First-principles data

r2SCAN+rVV10 run on P63/mmc WSe2(0001) on C2/m AlNbO4(001) finished: separation work = 0.386 J/m^2, shortest interatomic distance across the interface = 3.22 angstrom, interface dipole potential step ΔV = -0.154 eV
rVV10 run on C13H6F4O4Te (space group P212121) finished: calculated direct band gap = 2.217 eV
r2SCAN run on Na₂C₂O₄N₈·3H₂O (space group C2, no. 5) finished: Kurtz–Perry effective second-harmonic generation coefficient dKP = 2.06 pm/V, maximum second-order NLO coefficient d for co-polarized fundamental and SH waves = 3.28 pm/V, Miller's ratio = 0.321 pm/V
r2SCAN run on L12 LaPb₃ finished: DOS at EF = 0.74 per eV per atom
HSE06 run on PtCu (space group P4/mmm, no. 123), on the lattice of PtPd finished: DOS within ~0.2 eV of EF = 0.427 states/eV per atom, average electron speed at the Fermi level = 7.456 10⁵ m/s
r2SCAN+rVV10 with HSE06 band edges run on orthorhombic InGaN₂(100) [wurtzite (11-20)] deposited on rhombohedral LiRhO₂(0001) finished: valence band offset Ev(InGaN₂) − Ev(LiRhO₂) = 0.46 eV, conduction band offset Ec(InGaN₂) − Ec(LiRhO₂) = -1.32 eV
PBEsol run on Cu₂InBTe₂Se₂ (space group P1, no. 1) finished: polycrystalline longitudinal sound velocity = 4.180 km s⁻¹, shear sound speed (polycrystalline) = 2.174 km s⁻¹, elastic Debye temperature θD = 256.5 K
r2SCAN run on Zr₃Cu₂Zn₉ (space group Immm, no. 71) finished: DOS at EF = 0.40 per eV per atom
r2SCAN run on Cu₂In₂SO₃ (space group Cm, no. 8) (remark: doubtful: the cells may differ in a second way, such as a distortion that only some of them made, so their differences needn't come from the stated change) finished: density = 6.178 g/cm3, average distance from each atom to its closest neighbor = 1.982 angstrom, mean nearest-neighbour distance of O = 1.871 angstrom, mean nearest-neighbour distance of S = 2.134 angstrom
PET-MAD-S 1.6 (machine-learned potential) run on La₂Al₂Te (space group R3̄m, no. 166) finished: softest optical mode frequency at q = 0 (negative if unstable) = 82.48 cm-1
r2SCAN run on LaAu₅Si₂ (space group Immm, no. 71) finished: DOS at the Fermi level (SOC included) = 0.32 per eV per atom
revTPSS run on O'3-NaNiO₂ finished: bulk modulus B = 123 GPa [measured: bulk modulus = 119.6 GPa (monoclinic Jahn-Teller distorted layered, 290 K, high-pressure neutron powder diffraction)]
r2SCAN run on Sr₆N₃Br₂Cl (space group P3̄m1, no. 164) finished: EFG Vzz (Br) = 7.24 ×10²¹ V/m², EFG asymmetry parameter η at the Br site = 0.00, magnitude of CQ(Br) = 54.1 MHz, highest ν_NQR(Br) = 27.0 MHz, EFG Vzz (Cl) = 1.49 ×10²¹ V/m², EFG asymmetry parameter η at the Cl site = 0.00
r2SCAN run on ordered Ba₀.₇₅Ca₀.₂₅Au (space group P4/mmm, no. 123) finished: hyperbolic spectral bandwidth Δ(ħω) = 0.00 eV, average imaginary part of the interband relative permittivity (800–2500 nm) = 13
PBEsol run on ZrNbW2N2 (space group Amm2) finished: softest optical mode frequency at q = 0 (negative if unstable) = -36.84 cm-1
PBEsol run on NaInSnF6 (space group P312) finished: elastic Debye temperature θD = 184.3 K
r2SCAN run on LaPt2Ge2 (space group P21/c) finished: germanium 4s occupation number per atom = 1.4, centroid of the occupied Ge 4s PDOS (EF = 0) = -9.12 eV, germanium 4p occupation number per atom = 2.8, centroid of the occupied Ge 4p PDOS (EF = 0) = -3.74 eV
PET-MAD-S 1.6 (machine-learned potential) run on ordered Sn₀.₇₅Ge₀.₂₅S₂ (space group P1, no. 1) finished: shear sound speed (polycrystalline) = 1.441 km s⁻¹, elastic Debye temperature θD = 156.7 K
r2SCAN+rVV10 run on ordered GeTe₀.₇₅S₀.₂₅ (space group P2/c, no. 13), (101̄) face, top layer Ge₄Te₃S, then Ge₄Te₃S, from the bulk band edges finished: surface IP = 4.21 eV
r2SCAN run on Cu₂ZnGeSe₂S₂ (space group Fmm2, no. 42) (remark: signs depend on the cell's orientation) finished: piezoelectric stress coefficient e15 = 0.05 C/m2, piezoelectric stress coefficient e24 = 0.05 C/m2, piezoelectric stress coefficient e31 = 0.10 C/m2, piezoelectric stress coefficient e32 = 0.09 C/m2, piezoelectric stress coefficient e33 = 0.13 C/m2
r2SCAN+U run on EuMn(CO3)2 (space group R-3) finished: energy above the ground-state hull = 22 meV per atom, density = 4.48 g/cm3
r2SCAN with spin–orbit coupling run on HfFeCo (space group Imma, no. 74) finished: Fe orbital moment for magnetization along the c axis = 0.057 μ_B, Co orbital moment for magnetization along the c axis = 0.101 μ_B, Fe orbital magnetic moment (spin quantization axis along b) = 0.048 μ_B, Co orbital magnetic moment (spin quantization axis along b) = 0.095 μ_B
r2SCAN with HSE06 band edges run on Cd4ZnS5 (space group R3m), Cr on Zn's site (remark: further charges may be stable) finished: N_unpaired (q = +2) = 2, N_unpaired (q = +1) = 3, N_unpaired (q = 0) = 4
PBEsol run on PbGe₄SSe₄ (space group R3m, no. 160) (remark: without LO-TO splitting) finished: top zone-centre optical mode = 223 cm-1
PBEsol run on Hf₂Mo₂CN₃ (space group P4/mmm, no. 123) (remark: without LO-TO splitting) finished: top zone-centre optical mode = 638 cm-1
r2SCAN+U+rVV10 run on Cu3NiBr8 (space group C2/m) finished: energy above the ground-state hull = 16 meV per atom, density = 5.06 g/cm3
HSE06 run on DyTaO4 (space group P2/c), (010) surface, ending in 2 O over Dy, from the bulk band edges (remark: 4f levels left out) finished: conduction band minimum below the vacuum level = 3.00 eV
r2SCAN run on NbWCo₁₀ (space group P312, no. 149), at 1.5 GPa finished: atomic volume = 11.5 Å³/atom
r2SCAN run on MnNi₃Al₄ (space group Pmmm, no. 47) finished: mean Bader charge on manganese atoms = -1.16 e, mean Bader charge on nickel atoms = -1.80 e, mean Bader charge on aluminum atoms = 1.64 e
r2SCAN run on ordered Ta₀.₇₅Nb₀.₂₅ (space group Cmcm, no. 63) finished: calculated band gap with SOC = 0.00 eV
r2SCAN+rVV10 with HSE06 band edges run on P63/mmc Er(0001) on P2/c InTaO4(010) (remark: this method failed a lab check: a barrier's change between two metals on one substrate; 4f levels left out) finished: electron barrier height = 1.01 eV, hole barrier height = 4.35 eV
r2SCAN+rVV10 run on AlB2-type YSi₂(112̄0) on a tetragonal TiAlN₂(001) [rock salt (100)] substrate finished: separation work = 1.64 J/m^2, shortest interatomic distance across the interface = 1.94 angstrom, contact potential difference Φ(YSi₂) − Φ(TiAlN₂) = 2.14 eV